First-principles data

Compound & Space group & System & Theory & Remark & Result & experiment \\
\hline
cubic ZrCoCuAl & F$\bar{4}$3m & - & r2SCAN meta-GGA & metallic, and in good metals electrons carry most of the heat & ratio of bulk modulus to shear modulus 2.02; speed of longitudinal sound waves 5.85 km/s; transverse sound velocity 3.19 km/s; mean sound speed 3.56 km/s; T$_{Debye}$ 433 K; lower limit of lattice thermal conductivity 1.1 W/(m K) & - \\
monoclinic SrSnSiO$_{5}$ & C2/c & evaluated at temperature T = 600 K & r2SCAN meta-GGA & - & median phonon MFP for thermal transport 2.3 nm; median speed of heat-carrying phonons 2.6 km/s; median τ$_{ph}$ (heat carriers) 0.91 ps & - \\
orthorhombic Rh$_{5}$Pt$_{6}$Cu & Immm & - & r2SCAN meta-GGA & - & Θ$_{CW}$ 274 K & - \\
rhombohedral Cs$_{2}$Zr(BO$_{3}$)$_{2}$ & R$\bar{3}$m & - & HSE06 hybrid DFT & - & theoretical VBM–CBM gap 5.2 eV & - \\
cubic ordered GaSb$_{0.125}$As$_{0.875}$ & F$\bar{4}$3m & - & r2SCAN meta-GGA & - & mean linear expansion coefficient α at 100 K 3.2 10⁻⁶/K; mean linear expansion coefficient α at 200 K 6.0 10⁻⁶/K; mean linear expansion coefficient α at 300 K 6.7 10⁻⁶/K; mean linear expansion coefficient α at 400 K 7.0 10⁻⁶/K; mean linear expansion coefficient α at 500 K 7.2 10⁻⁶/K; mean linear expansion coefficient α at 700 K 7.3 10⁻⁶/K & - \\
α-manganese monotelluride & P6$_{3}$/mmc & - & r2SCAN meta-GGA & - & Néel temperature 358 K; MFA critical temperature T$_{c}$ 493 K; Θ$_{CW}$ -547 K; magnon bandwidth W 56 meV; maximum spin wave speed c$_{max}$ 25 km/s; spin-wave velocity along the slowest direction 16 km/s & Néel temperature = 307 K (NiAs (B8_1) type, from susceptibility maximum, resistivity and specific heat anomalies), Curie-Weiss temperature = -690 K (hexagonal, polycrystal, magnetic susceptibility) \\
tetragonal Ti$_{4}$FeCu & P4/mmm & 57Fe Mössbauer spectrum & r2SCAN meta-GGA & - & chemical isomer shift of Fe relative to metallic α-iron -0.30 mm/s; nuclear quadrupole splitting of Fe 0.15 mm/s; principal EFG component V$_{zz}$ at the Fe site 0.90 ×10²¹ V/m²; asymmetry parameter of the electric field gradient at Fe 0.00 & - \\
monoclinic BiSb$_{3}$Te$_{6}$ & Cm & evaluated at temperature T = 300 K & r2SCAN+rVV10 & - & lattice thermal conductivity κ$_{L}$ 1.3 W/(m K); lattice thermal conductivity without isotope scattering 1.3 W/(m K); phonon thermal conductivity κ$_{ph}$ in grains of size 100 nm 0.94 W/(m K); lattice component of thermal diffusivity 1.0 mm²/s; constant-volume heat capacity 1.22 MJ/(m³ K); anharmonic linewidth/frequency (heat-capacity-weighted, %) 3.3 & Bi0.5Sb1.5Te3 (alloy, R-3m): thermal conductivity = 0.9 W/(m K) (298 K, lattice part, p-type, excess Te) \\
trigonal magnesium metaniobate (MgNb$_{2}$O$_{6}$) & P$\bar{3}$1m & - & DFT (PBEsol) & - & E$_{form}$ -2.7 eV/atom & MgNb2O6 (Pbcn): formation enthalpy = -2576 kJ/mol (powder, DSC heat of reaction of MgO with Nb2O5) \\
Sr2SnGeSe4 & P2/m & - & r2SCAN+rVV10 & - & ratio of bulk modulus to shear modulus 1.70; speed of longitudinal sound waves 4.27 km/s; transverse sound velocity 2.45 km/s; mean sound speed 2.72 km/s; T$_{Debye}$ 267 K; lower limit of lattice thermal conductivity 0.56 W/(m K) & - \\
tetragonal Sr$_{2}$CuRhO$_{6}$ & I4/m & - & r2SCAN meta-GGA & - & unscreened free-electron (Drude) plasma energy 2.01 eV; minimum Drude plasma frequency over polarization directions 1.71 eV; lowest bulk plasmon energy 4.90 eV; transparency window width above the plasmon energy 0.00 eV; quasi-static Q$_{LSPR}$ (−ε$_{1}$/ε$_{2}$) at 633 nm 0.10; solar-weighted absorptance of an optically thick sample 62 % & - \\
tetragonal Ca$_{3}$BiTe$_{4}$ & I4/mmm & - & r2SCAN+rVV10 & - & bulk modulus K 44 GPa & - \\